| Compound | Space group | System | Theory | Remark | Theoretical bandgap [eV] | observed |
|---|---|---|---|---|---|---|
| tetragonal CdHg2Zn2Se5 | No. 119 | using the MgHg2Zn2Se5 cell parameters | HSE06 | - | 1.04 | - |
| cubic SrPd4F12 | No. 204 | - | HSE06 | - | 0.26 | - |
| YMg2 | I4/mmm | - | r²SCAN | - | 0.00 | - |
| orthorhombic Ag2SiO3 (silver metasilicate) | No. 19 | +1.5% biaxial strain in (001), no Poisson relaxation | HSE06 | - | 2.06 | - |
| orthorhombic ordered Sn0.2Si0.8 | No. 44 | - | HSE06 | - | 0.76 | - |
| Ba2Ru3O10 | C2/m | - | r²SCAN | - | 0.00 | - |
| hexagonal Ta3AlC2 | No. 194 | at 4 GPa | TM | - | 0.00 | - |
| rhombohedral Y4HfGe3O14 | No. 166 | - | PBE0 | - | 5.88 | - |
| tetragonal MgBeSi2As4 | No. 82 | - | r²SCAN | - | 1.47 | - |
| V3Co4Ge2Si2 | Immm | - | r2SCAN+rVV10 | - | 0.00 | - |
| monoclinic NdTb3S6 | No. 11 | - | r²SCAN | 4f levels left out | 1.34 | - |
| double perovskite LiLa2NbO6 | - | +1% equibiaxial strain in (001) | r2SCAN+D3(BJ) | - | 3.91 | - |
| monoclinic NbMnPd4 | No. 12 | - | r²SCAN | - | 0.00 | - |
| rhombohedral LaClAt2 | No. 160 | - | vdW-DF2 | - | 1.50 | - |
| rhombohedral Y8Sn3AsTe4 | No. 166 | - | r2SCAN+rVV10 | - | 0.00 | - |
| triclinic AgGa5Se8 | No. 1 | - | r2SCAN+rVV10 | - | 1.47 | - |
| triclinic Ni2CoSbO6 | No. 1 | - | HSE06 | - | 2.30 | - |
| orthorhombic Rb2MoF7 | No. 31 | - | HSE06 | - | 2.21 | - |
| rhombohedral Ba9Sc2Si6O24 | No. 148 | - | HSE06 | - | 6.20 | - |
| rhombohedral Ca3MnSc3Se8 | No. 166 | - | HSE06 | - | 0.00 | - |
| triclinic YAg3PdO4 | No. 2 | - | r²SCAN | - | 1.19 | - |
| C6H6N2O5 | P21/c | at 2 GPa | DD-r2SCANH | - | 5.97 | - |
| tetragonal InPS4 | No. 82 | - | PBE | - | 2.36 | band gap = 3.44 eV |
| tetragonal CsRb3Pd2H8 | No. 81 | at 4 GPa | HSE06 | - | 4.26 | - |